First-principles data

[r²SCAN] strontium cadmium molybdenum oxide Sr2CdMoO6 in C2/m: computed band-gap energy = 2.7 eV
[PBEsol+DMFT at 600 K with a fixed double counting] MAB phase manganese aluminum boride, double counting: fixed, kelvin: 600: DMFT magnetic-ion character of the band-edge states (lesser of the two edge values, 0 if there is no gap or a broad band defines it) = 0.0 %, DMFT average long-lived local moment per Mn atom = 0.8 μB
[r²SCAN] BaSbO2Cl in Cmcm: computed band-gap energy = 3.3 eV
[PBEsol] lutetium cobaltite perovskite in Pnma: cell volume per atom = 10 Å³ per atom [measured: volume = 10.01 Å³/atom (diffraction)]